Calculated properties

r2SCAN predicts that the zirconium niobium boride Zr$_2$NbB$_6$ (space group No. 191) has a formation energy per atom of -0.96 eV atom⁻¹.
rev-vdW-DF2 predicts that RhSbSe$_4$ (space group No. 12) (remark: doubtful: it includes the strain energy of another functional's geometry) has a formation energy per atom of -0.31 eV atom⁻¹.
MACE-MPA-0 (machine-learned potential) predicts that intermetallic BaCo$_3$Cu$_2$ (space group No. 191) has a formation energy per atom of 0.31 eV atom⁻¹.
As measured, Cs2PuCl6 (P-3m1) has a formation enthalpy of -1982 kJ/mol (298.15 K, selected value of the NEA critical review). r²SCAN+U gives Cs$_2$PuCl$_6$ (dicesium hexachloroplutonate) (space group No. 225) a formation energy per atom of -2.25 eV atom⁻¹.
r²SCAN+rVV10 predicts that C$_{14}$H$_8$Cl$_5$O$_3$PS (space group No. 2) has a formation energy per atom of -0.27 eV atom⁻¹.
r²SCAN-L gives Ta$_3$Nb$_3$Mo$_2$WMn$_3$ (space group No. 44) (remark: doubtful: it includes the strain energy of another functional's geometry) a formation energy per atom of -0.10 eV atom⁻¹.
r²SCAN+rVV10 predicts that K2SnTe2S (space group C2/m) has a formation energy per atom of -0.86 eV atom⁻¹.
r2SCAN gives ScNi4Pd (space group F-43m) a formation energy per atom of -0.36 eV atom⁻¹.
SevenNet-l3i5 (machine-learned potential) predicts that the scandium cobalt aluminum germanide Sc$_3$CoAl$_3$Ge$_2$ (space group No. 189) has a formation energy per atom of -0.75 eV atom⁻¹.
r2SCAN predicts that TiMoNi (space group Fmmm) has a formation energy per atom of -0.18 eV atom⁻¹.
r2SCAN gives intermetallic BaMnGa$_3$ (space group No. 221) a formation energy per atom of -0.37 eV atom⁻¹.
PBEsol gives LaThB$_4$C$_2$ (space group No. 166) a formation energy per atom of -0.51 eV atom⁻¹.
PET-OMat-S (machine-learned potential) gives intermetallic TaNiCo$_4$ (space group No. 216) a formation energy per atom of -0.10 eV atom⁻¹.
r2SCAN predicts that the hafnium iridium boride Hf$_2$IrB$_2$ (space group No. 127) has a formation energy per atom of -0.99 eV atom⁻¹.
r²SCAN+U gives ZnNiSi$_2$O$_6$ (space group No. 61) a formation energy per atom of -2.46 eV atom⁻¹.
r²SCAN+rVV10 predicts that SrB$_2$Se$_6$ (space group No. 36) has a formation energy per atom of -0.63 eV atom⁻¹.